Calculated properties

[r²SCAN+D3(BJ)] RbTaSBr4 (C2): unit-cell parameter a = 12.07 angstrom, b = 5.208 angstrom, cell length c = 7.336 angstrom
[MEAM (force field)] Co2Fe7 (P-3m1): bulk modulus B_0 = 193 GPa
[PET-OMat-S (machine-learned potential)] BaCu2P2 (P4/nmm), neutral V_P center (4-fold site), 30-atom supercell, referenced to the pure elements: formation energy E_f = 0.34 eV
[PBEsol] CoRh2Ta (P4/mmm): minimum optical phonon frequency ω_min at the Γ point (imaginary modes negative) = 132.8 cm⁻¹
[r²SCAN+rVV10] cubic BP(110)/cubic LaAlO3(110) interface: work of separation = 1.50 J/m^2, shortest film–substrate distance = 1.47 angstrom, interface dipole = 1.90 eV
[r²SCAN+rVV10 with HSE06 band edges] Ti3C2Cl2–monolayer phosphorene interface (remark: this method failed a lab check: a barrier's change between two contacts, against spectra): n-type Schottky barrier height = 0.703 eV, p-type Schottky barrier height = 0.814 eV
[r2SCAN] Ag2Se2O7 (P-1): elastic constant C45 = 1.1 GPa, elastic constant C46 = 3.8 GPa, elastic constant C56 = -1.5 GPa
[r²SCAN + spin-orbit coupling] FeIr9Ru2 (P4/mmm): magnetocrystalline anisotropy energy per unit volume = 1.40 MJ/m³, MCA energy = 1.5 meV per magnetic atom
[r2SCAN] Pr4Mn8GeSi3C4 (Pmm2), species: O2: energy released on O2 uptake = 10.62 eV per molecule, first-step gravimetric O2 capacity = 1.3 %
[HSE06] Bi8Te3 (R-3m): calculated E_LUMO − E_HOMO = 0.023 eV
[r²SCAN+rVV10] S2Ti (P63/mmc): calculated E_g = 0.11 eV [measured: S2Ti (P-3m1): band gap 0.3 eV (give or take 0.1, an indirect gap, at an unstated temperature, by angle-resolved photoemission, on a nearly stoichiometric sample)]
[r2SCAN] Au3Sb4Tm3 (I-43d), 121Sb Mössbauer spectrum: Sb IS vs. InSb = 0.47 mm/s, e²qQ for Sb = 9.58 mm/s, EFG tensor eigenvalue V_zz for Sb = -21.8 ×10²¹ V/m², EFG asymmetry parameter η at the Sb site = 0.00
[r²SCAN+rVV10] NbSe3 (P21/m), (001) surface, ending in Se over Se and Se: vacuum work function = 5.32 eV
[r²SCAN+rVV10] LiClF (P-1): average Bader volume per Li atom = 3.2 Å³, average Bader volume per Cl atom = 28.6 Å³, average Bader volume per F atom = 16.5 Å³
[HSE06] BaEu2F8 (C2/m): calculated smallest valence-to-conduction band separation at the same k-point = 5.26 eV
[r2SCAN] B6CeCr2 (Immm): Ce-5d N(E_F) per eV per Ce atom = 0.14, Ce-4f N(E_F) per eV per Ce atom = 0.78, Cr-3d N(E_F) per eV per Cr atom = 0.72, B-2p N(E_F) per eV per B atom = 0.069